[HSEsol] CsLiMnTe₂ (space group I4̄m2), (001) plane strained biaxially by +1.6%, remaining dimensions unchanged (remark: not the ground state): lowest Γ-point phonon frequency excluding acoustic modes (imaginary reported as negative) = 45.23 1/cm
[DFT-r2SCAN] RuPt₂Sn₄ (space group R3̄m): DOS(EF) (with SOC) = 0.43 per eV per atom
[DFT-r2SCAN] Ti2Nb3W5Si8N22 (space group P3m1): average volume per atom = 10.4 Å3/atom
[r²SCAN with HSE06 band edges] Si(110) contacted by YTe (remark: this method failed its lab check): n-type barrier height = 0.35 eV, p-type barrier height = 0.76 eV
[DFT-r2SCAN] ScHf4N4 (space group I4/m): unscreened Drude plasma energy = 4.25 eV, lowest unscreened intraband plasma energy over electric-field directions = 3.94 eV, position of the lowest plasmon resonance = 18.89 eV, negative of the ratio of the real to the imaginary part of the permittivity at 633 nm = 0.35, solar absorptivity of the opaque material = 37 %, visible light transmittance of a 10 nm film = 25 %
[r²SCAN+U and HSE06] MgMn2Ge4O12 (space group C2): static εr = 9.8
[r²SCAN+U] SrLaMnWO6 (space group I-4): hole effective mass mh* in the (001) plane = 2.9 m_e
[r²SCAN+rVV10] Y₂SbTe (space group P4/mmm): DOS(EF) (with SOC) = 0.35 per eV per atom
[DFT-HSE06] BaCoSbO₅ (space group C2/c): computed smallest direct band-gap energy Eg,dir = 3.02 eV, bandgap calculated with spin–orbit coupling (SOC) = 2.94 eV
[r²SCAN shifted to the HSE06 gap] Ba₂CdZnAs₂F₂ (space group P4̄m2): ordinary refractive index at 589 nm = 3.20, refractive index along the c axis at 589 nm = 2.79
[PET-OMAD-S+D3(BJ) (machine-learned potential)] H₂InCl₅ (space group P1): lowest Γ-point phonon frequency excluding acoustic modes (imaginary reported as negative) = 50.30 1/cm
[r²SCAN with HSE06 band edges] BaGa₂Si₂O₈ (space group C2/c), magnesium substitutional on gallium, 8f (0.13, 0.43, 0.89) (remark: further charges may be stable): (−1/0) level relative to the valence band maximum = 2.05 eV, (−1/0) level's depth below the conduction band minimum = 3.95 eV
[r²SCAN+U shifted to the HSE06 gap] cryolite-type trisodium hexafluoromanganate: index of refraction at 589 nm for light polarized 57° from the c-axis = 1.39, n (E ∥ b, λ = 589 nm) = 1.45, n (λ = 589 nm, E at 24° to a) = 1.46
[r²SCAN+rVV10 with HSE06 band edges] Au(111)/Al₂O₃(011̄2) (corundum structure) interface: n-type barrier height = 4.73 eV; vs experimental value: Au on Al2O3 (amorphous): Schottky barrier for electrons = 4.1 eV (ALD film on (100) Si, not crystallized, internal photoemission)
[DFT-r2SCAN] Ti2Ga3 (space group P4/m): average self-force constant of Ti = 158 N/m, average self-force constant of Ga = 117 N/m
[rSCAN] MoP (molybdenum monophosphide) (space group P6̄m2), +3% isotropic strain within the (112̄0) plane: electronic DOS in a window of about ±0.2 eV centered on the Fermi energy = 0.397 states/eV per atom, average vF = 6.131 10⁵ m/s
[DFT-r2SCAN] Ac₂O₃ (actinium sesquioxide) (space group P3̄m1), absolute temperature 300 K: median free path of the heat carriers = 14 nm, κ-weighted median phonon speed = 2.3 km s⁻¹, median τ of heat-carrying phonons = 6.7 ps
[DFT-HSE06] Na₃Bi (trisodium bismuthide) (space group P3̄c1): computed band gap = 0.23 eV; vs experimental value: Na3Bi (monolayer (single triple layer), (001) oriented, P63/mmc): band gap = 0.44 eV (monolayer, film, 5 K, scanning tunnelling spectroscopy)
[DFT-PBEsol] CsNdS₂ (space group P6₃/mmc), +1.5% isotropic strain within the (0001) plane: average volume per atom = 30.2 Å3/atom
[DFT-r2SCAN] Zn₂Pt₂O₇ (space group Fd3̄m): mean Pt spin magnetic moment including the spin polarization it induces = 0.58 μB
[r²SCAN+SOC] Cu3POSe3 (space group Cm) (remark: The undoped crystal's own electrons and holes change the coefficient by 10 μV/K or more up to 10¹⁸ per cm³ at 600 K and up to 10¹⁹ at 900 K, and the second set's often at heavier doping and lower temperature too. Those values, of which some even have their sign reversed, hang on the gap, and on giving electrons and holes the same relaxation time. r2SCAN usually makes a gap too narrow. HSE06 gives these bands a gap of 1.28 eV): undoped Seebeck coefficient along the best-conducting direction at 300 K = -362 μV K⁻¹, undoped Seebeck coefficient along the best-conducting direction at 600 K = -213 μV K⁻¹, undoped Seebeck coefficient along the best-conducting direction at 900 K = -169 μV K⁻¹, zero-doping Seebeck coefficient at 300 K in the second most conductive principal direction = -574 μV K⁻¹, zero-doping Seebeck coefficient at 600 K in the second most conductive principal direction = -380 μV K⁻¹, zero-doping Seebeck coefficient at 900 K in the second most conductive principal direction = -295 μV K⁻¹
[r²SCAN+U] Ti11O18 (space group P1): avg. Bader charge (Ti) = 2.14 e, avg. Bader charge (O) = -1.31 e
[r²SCAN+rVV10] In₅Se₆ (space group C2/m): electronic DOS at the Fermi energy = 0.21 per eV per atom
[r²SCAN+rVV10] Ca2RhSi (space group R3m): worst-axis ρ0λ = 26.7 ×10⁻¹⁶ Ω m²